{"formula": "cubic zirconium tungstate (ZrW2O8)", "sg": "P213", "xc": "r2SCAN meta-GGA", "lattice vibrational entropy at 50 K [J/(mol K)]": 33, "lattice vibrational entropy at 100 K [J/(mol K)]": 86, "lattice vibrational entropy at 200 K [J/(mol K)]": 182, "lattice vibrational entropy at 298 K [J/(mol K)]": 257, "lattice vibrational entropy at 600 K [J/(mol K)]": 417, "lattice vibrational entropy at 1000 K [J/(mol K)]": 548, "measured": "standard entropy 257.96 J/(mol K) (α, 298.15 K)"}
{"formula": "alpha-osmium tetraphosphide (OsP4)", "xc": "r2SCAN meta-GGA", "lattice vibrational entropy at 50 K [J/(mol K)]": 3.5, "lattice vibrational entropy at 100 K [J/(mol K)]": 19.0, "lattice vibrational entropy at 200 K [J/(mol K)]": 59.0, "lattice vibrational entropy at 298 K [J/(mol K)]": 95.0, "lattice vibrational entropy at 600 K [J/(mol K)]": 172.5, "lattice vibrational entropy at 1000 K [J/(mol K)]": 233.5}
{"formula": "tetragonal La4Si2O7S3", "sg": "I41/amd", "xc": "r2SCAN meta-GGA", "lattice vibrational entropy at 50 K [J/(mol K)]": 32, "lattice vibrational entropy at 100 K [J/(mol K)]": 107, "lattice vibrational entropy at 200 K [J/(mol K)]": 254, "lattice vibrational entropy at 298 K [J/(mol K)]": 368, "lattice vibrational entropy at 600 K [J/(mol K)]": 606, "lattice vibrational entropy at 1000 K [J/(mol K)]": 800}
{"formula": "monoclinic Ca2N2S", "sg": "C2/c", "xc": "r2SCAN meta-GGA", "lattice vibrational entropy at 50 K [J/(mol K)]": 8.0, "lattice vibrational entropy at 100 K [J/(mol K)]": 34.0, "lattice vibrational entropy at 200 K [J/(mol K)]": 88.5, "lattice vibrational entropy at 298 K [J/(mol K)]": 128.5, "lattice vibrational entropy at 600 K [J/(mol K)]": 207.0, "lattice vibrational entropy at 1000 K [J/(mol K)]": 268.0}
{"formula": "tetragonal In3AgAs2S2", "sg": "P-4m2", "xc": "r2SCAN+rVV10", "lattice vibrational entropy at 50 K [J/(mol K)]": 56.8, "lattice vibrational entropy at 100 K [J/(mol K)]": 127.2, "lattice vibrational entropy at 200 K [J/(mol K)]": 234.4, "lattice vibrational entropy at 298 K [J/(mol K)]": 307.2, "lattice vibrational entropy at 600 K [J/(mol K)]": 441.6, "lattice vibrational entropy at 1000 K [J/(mol K)]": 542.4}
{"formula": "SrIrTeO6", "sg": "P312", "xc": "r2SCAN meta-GGA", "lattice vibrational entropy at 50 K [J/(mol K)]": 15.3, "lattice vibrational entropy at 100 K [J/(mol K)]": 50.4, "lattice vibrational entropy at 200 K [J/(mol K)]": 119.7, "lattice vibrational entropy at 298 K [J/(mol K)]": 180.0, "lattice vibrational entropy at 600 K [J/(mol K)]": 313.2, "lattice vibrational entropy at 1000 K [J/(mol K)]": 422.1}
{"formula": "Ca2AlNbO6", "sg": "P21/c", "xc": "r2SCAN meta-GGA", "lattice vibrational entropy at 50 K [J/(mol K)]": 6, "lattice vibrational entropy at 100 K [J/(mol K)]": 33, "lattice vibrational entropy at 200 K [J/(mol K)]": 106, "lattice vibrational entropy at 298 K [J/(mol K)]": 173, "lattice vibrational entropy at 600 K [J/(mol K)]": 321, "lattice vibrational entropy at 1000 K [J/(mol K)]": 443}
{"formula": "orthorhombic Li3NaSi6", "sg": "Pnma", "xc": "r2SCAN meta-GGA", "lattice vibrational entropy at 50 K [J/(mol K)]": 11, "lattice vibrational entropy at 100 K [J/(mol K)]": 51, "lattice vibrational entropy at 200 K [J/(mol K)]": 147, "lattice vibrational entropy at 298 K [J/(mol K)]": 226, "lattice vibrational entropy at 600 K [J/(mol K)]": 386, "lattice vibrational entropy at 1000 K [J/(mol K)]": 510}
{"formula": "CaZnCoF6", "sg": "P-31c", "xc": "r2SCAN+U", "lattice vibrational entropy at 50 K [J/(mol K)]": 15.3, "lattice vibrational entropy at 100 K [J/(mol K)]": 58.5, "lattice vibrational entropy at 200 K [J/(mol K)]": 150.3, "lattice vibrational entropy at 298 K [J/(mol K)]": 222.3, "lattice vibrational entropy at 600 K [J/(mol K)]": 368.1, "lattice vibrational entropy at 1000 K [J/(mol K)]": 479.7}
{"formula": "hexagonal TlCu(CO3)(OH)", "sg": "P63/m", "xc": "r2SCAN+rVV10", "lattice vibrational entropy at 50 K [J/(mol K)]": 28.8, "lattice vibrational entropy at 100 K [J/(mol K)]": 68.0, "lattice vibrational entropy at 200 K [J/(mol K)]": 129.6, "lattice vibrational entropy at 298 K [J/(mol K)]": 177.6, "lattice vibrational entropy at 600 K [J/(mol K)]": 281.6, "lattice vibrational entropy at 1000 K [J/(mol K)]": 369.6}
{"formula": "YF3", "sg": "P-3c1", "xc": "r2SCAN meta-GGA", "lattice vibrational entropy at 50 K [J/(mol K)]": 5.2, "lattice vibrational entropy at 100 K [J/(mol K)]": 22.0, "lattice vibrational entropy at 200 K [J/(mol K)]": 60.4, "lattice vibrational entropy at 298 K [J/(mol K)]": 92.0, "lattice vibrational entropy at 600 K [J/(mol K)]": 156.0, "lattice vibrational entropy at 1000 K [J/(mol K)]": 205.6, "measured": "YF3 (Pnma): standard entropy 88.72 J/(mol K) (298.15 K, calorimetric value)"}
{"formula": "cubic Pb2Cs2O3", "sg": "I213", "xc": "r2SCAN+rVV10", "lattice vibrational entropy at 50 K [J/(mol K)]": 51.8, "lattice vibrational entropy at 100 K [J/(mol K)]": 119.0, "lattice vibrational entropy at 200 K [J/(mol K)]": 211.4, "lattice vibrational entropy at 298 K [J/(mol K)]": 273.0, "lattice vibrational entropy at 600 K [J/(mol K)]": 389.2, "lattice vibrational entropy at 1000 K [J/(mol K)]": 476.7}
{"formula": "hexagonal AlNiLa3S7", "sg": "P63", "xc": "r2SCAN meta-GGA", "lattice vibrational entropy at 50 K [J/(mol K)]": 37, "lattice vibrational entropy at 100 K [J/(mol K)]": 119, "lattice vibrational entropy at 200 K [J/(mol K)]": 265, "lattice vibrational entropy at 298 K [J/(mol K)]": 370, "lattice vibrational entropy at 600 K [J/(mol K)]": 569, "lattice vibrational entropy at 1000 K [J/(mol K)]": 719}
{"formula": "monoclinic PtCuSr3O6", "sg": "C2/c", "xc": "r2SCAN meta-GGA", "lattice vibrational entropy at 50 K [J/(mol K)]": 18, "lattice vibrational entropy at 100 K [J/(mol K)]": 68, "lattice vibrational entropy at 200 K [J/(mol K)]": 172, "lattice vibrational entropy at 298 K [J/(mol K)]": 255, "lattice vibrational entropy at 600 K [J/(mol K)]": 427, "lattice vibrational entropy at 1000 K [J/(mol K)]": 562}
{"formula": "ZnGaON", "sg": "Pmc21", "xc": "r2SCAN meta-GGA", "lattice vibrational entropy at 50 K [J/(mol K)]": 4.4, "lattice vibrational entropy at 100 K [J/(mol K)]": 18.8, "lattice vibrational entropy at 200 K [J/(mol K)]": 50.4, "lattice vibrational entropy at 298 K [J/(mol K)]": 77.2, "lattice vibrational entropy at 600 K [J/(mol K)]": 136.8, "lattice vibrational entropy at 1000 K [J/(mol K)]": 185.2}
{"formula": "orthorhombic Zn3Cs2S4", "sg": "Ibam", "xc": "r2SCAN+rVV10", "lattice vibrational entropy at 50 K [J/(mol K)]": 50.4, "lattice vibrational entropy at 100 K [J/(mol K)]": 128.7, "lattice vibrational entropy at 200 K [J/(mol K)]": 247.5, "lattice vibrational entropy at 298 K [J/(mol K)]": 328.5, "lattice vibrational entropy at 600 K [J/(mol K)]": 479.7, "lattice vibrational entropy at 1000 K [J/(mol K)]": 593.1}
{"formula": "monoclinic CsAgN2O6", "sg": "C2/m", "xc": "r2SCAN meta-GGA", "lattice vibrational entropy at 50 K [J/(mol K)]": 59, "lattice vibrational entropy at 100 K [J/(mol K)]": 127, "lattice vibrational entropy at 200 K [J/(mol K)]": 220, "lattice vibrational entropy at 298 K [J/(mol K)]": 282, "lattice vibrational entropy at 600 K [J/(mol K)]": 415, "lattice vibrational entropy at 1000 K [J/(mol K)]": 529}
{"formula": "rhombohedral InCuSeS", "sg": "R3m", "xc": "r2SCAN meta-GGA", "lattice vibrational entropy at 50 K [J/(mol K)]": 23.6, "lattice vibrational entropy at 100 K [J/(mol K)]": 58.8, "lattice vibrational entropy at 200 K [J/(mol K)]": 112.8, "lattice vibrational entropy at 298 K [J/(mol K)]": 149.6, "lattice vibrational entropy at 600 K [J/(mol K)]": 217.2, "lattice vibrational entropy at 1000 K [J/(mol K)]": 267.6}
{"formula": "BaMn(SO4)2", "sg": "R-3", "xc": "r2SCAN+U", "lattice vibrational entropy at 50 K [J/(mol K)]": 22, "lattice vibrational entropy at 100 K [J/(mol K)]": 74, "lattice vibrational entropy at 200 K [J/(mol K)]": 167, "lattice vibrational entropy at 298 K [J/(mol K)]": 239, "lattice vibrational entropy at 600 K [J/(mol K)]": 401, "lattice vibrational entropy at 1000 K [J/(mol K)]": 539}
{"formula": "triclinic Ti8GeSi7", "sg": "P-1", "xc": "r2SCAN meta-GGA", "lattice vibrational entropy at 50 K [J/(mol K)]": 8, "lattice vibrational entropy at 100 K [J/(mol K)]": 61, "lattice vibrational entropy at 200 K [J/(mol K)]": 206, "lattice vibrational entropy at 298 K [J/(mol K)]": 331, "lattice vibrational entropy at 600 K [J/(mol K)]": 586, "lattice vibrational entropy at 1000 K [J/(mol K)]": 784}
{"formula": "orthorhombic Cu2AgPS4", "sg": "Pmn21", "xc": "r2SCAN meta-GGA", "lattice vibrational entropy at 50 K [J/(mol K)]": 36.0, "lattice vibrational entropy at 100 K [J/(mol K)]": 91.2, "lattice vibrational entropy at 200 K [J/(mol K)]": 183.2, "lattice vibrational entropy at 298 K [J/(mol K)]": 250.4, "lattice vibrational entropy at 600 K [J/(mol K)]": 381.6, "lattice vibrational entropy at 1000 K [J/(mol K)]": 481.6}
{"formula": "BaAuSn3", "sg": "I4mm", "xc": "r2SCAN meta-GGA", "lattice vibrational entropy at 50 K [J/(mol K)]": 50.0, "lattice vibrational entropy at 100 K [J/(mol K)]": 113.5, "lattice vibrational entropy at 200 K [J/(mol K)]": 192.5, "lattice vibrational entropy at 298 K [J/(mol K)]": 241.0, "lattice vibrational entropy at 600 K [J/(mol K)]": 327.5, "lattice vibrational entropy at 1000 K [J/(mol K)]": 391.0}
{"formula": "BiAs3Se6", "sg": "P21/m", "xc": "r2SCAN+rVV10", "lattice vibrational entropy at 50 K [J/(mol K)]": 74, "lattice vibrational entropy at 100 K [J/(mol K)]": 179, "lattice vibrational entropy at 200 K [J/(mol K)]": 326, "lattice vibrational entropy at 298 K [J/(mol K)]": 421, "lattice vibrational entropy at 600 K [J/(mol K)]": 592, "lattice vibrational entropy at 1000 K [J/(mol K)]": 718}
{"formula": "rhombohedral RhGaZn3O6", "sg": "R3m", "xc": "r2SCAN meta-GGA", "lattice vibrational entropy at 50 K [J/(mol K)]": 12, "lattice vibrational entropy at 100 K [J/(mol K)]": 50, "lattice vibrational entropy at 200 K [J/(mol K)]": 134, "lattice vibrational entropy at 298 K [J/(mol K)]": 209, "lattice vibrational entropy at 600 K [J/(mol K)]": 374, "lattice vibrational entropy at 1000 K [J/(mol K)]": 507}
{"formula": "cubic Na3SbSe3", "sg": "P213", "xc": "r2SCAN+rVV10", "lattice vibrational entropy at 50 K [J/(mol K)]": 45.5, "lattice vibrational entropy at 100 K [J/(mol K)]": 119.7, "lattice vibrational entropy at 200 K [J/(mol K)]": 223.3, "lattice vibrational entropy at 298 K [J/(mol K)]": 289.1, "lattice vibrational entropy at 600 K [J/(mol K)]": 409.5, "lattice vibrational entropy at 1000 K [J/(mol K)]": 497.7}
{"formula": "tetragonal potassium tetrahydridoborate (KBH4)", "sg": "P42/nmc", "xc": "r2SCAN meta-GGA", "lattice vibrational entropy at 50 K [J/(mol K)]": 7.8, "lattice vibrational entropy at 100 K [J/(mol K)]": 26.4, "lattice vibrational entropy at 200 K [J/(mol K)]": 60.6, "lattice vibrational entropy at 298 K [J/(mol K)]": 87.0, "lattice vibrational entropy at 600 K [J/(mol K)]": 145.8, "lattice vibrational entropy at 1000 K [J/(mol K)]": 201.6, "measured": "KBH4 (Fm-3m): standard entropy 106.3 J/(mol K) (298 K)"}
{"formula": "monoclinic CdAg2SiSe2S2", "sg": "C2", "xc": "r2SCAN meta-GGA", "lattice vibrational entropy at 50 K [J/(mol K)]": 64.8, "lattice vibrational entropy at 100 K [J/(mol K)]": 135.2, "lattice vibrational entropy at 200 K [J/(mol K)]": 238.4, "lattice vibrational entropy at 298 K [J/(mol K)]": 308.8, "lattice vibrational entropy at 600 K [J/(mol K)]": 441.6, "lattice vibrational entropy at 1000 K [J/(mol K)]": 542.4}
{"formula": "SrFe(PO4)F2", "sg": "P21/c", "xc": "r2SCAN+U", "lattice vibrational entropy at 50 K [J/(mol K)]": 13.5, "lattice vibrational entropy at 100 K [J/(mol K)]": 48.6, "lattice vibrational entropy at 200 K [J/(mol K)]": 120.6, "lattice vibrational entropy at 298 K [J/(mol K)]": 180.0, "lattice vibrational entropy at 600 K [J/(mol K)]": 309.6, "lattice vibrational entropy at 1000 K [J/(mol K)]": 416.7}
{"formula": "tetragonal Sr4BaTe5", "sg": "I4/mmm", "xc": "r2SCAN+rVV10", "lattice vibrational entropy at 50 K [J/(mol K)]": 84, "lattice vibrational entropy at 100 K [J/(mol K)]": 210, "lattice vibrational entropy at 200 K [J/(mol K)]": 368, "lattice vibrational entropy at 298 K [J/(mol K)]": 465, "lattice vibrational entropy at 600 K [J/(mol K)]": 638, "lattice vibrational entropy at 1000 K [J/(mol K)]": 765}
{"formula": "rhombohedral W3Sc2Ba6O18", "sg": "R-3m", "xc": "r2SCAN meta-GGA", "lattice vibrational entropy at 50 K [J/(mol K)]": 58, "lattice vibrational entropy at 100 K [J/(mol K)]": 197, "lattice vibrational entropy at 200 K [J/(mol K)]": 464, "lattice vibrational entropy at 298 K [J/(mol K)]": 679, "lattice vibrational entropy at 600 K [J/(mol K)]": 1122, "lattice vibrational entropy at 1000 K [J/(mol K)]": 1479}
{"formula": "tetragonal ScTbGe", "sg": "I4/mmm", "xc": "r2SCAN meta-GGA", "lattice vibrational entropy at 50 K [J/(mol K)]": 12.6, "lattice vibrational entropy at 100 K [J/(mol K)]": 40.8, "lattice vibrational entropy at 200 K [J/(mol K)]": 84.0, "lattice vibrational entropy at 298 K [J/(mol K)]": 111.9, "lattice vibrational entropy at 600 K [J/(mol K)]": 163.2, "lattice vibrational entropy at 1000 K [J/(mol K)]": 201.0}
{"formula": "orthorhombic CdLi2SiO4", "sg": "Pnma", "xc": "r2SCAN meta-GGA", "lattice vibrational entropy at 50 K [J/(mol K)]": 9.6, "lattice vibrational entropy at 100 K [J/(mol K)]": 32.0, "lattice vibrational entropy at 200 K [J/(mol K)]": 83.2, "lattice vibrational entropy at 298 K [J/(mol K)]": 132.0, "lattice vibrational entropy at 600 K [J/(mol K)]": 244.0, "lattice vibrational entropy at 1000 K [J/(mol K)]": 339.2}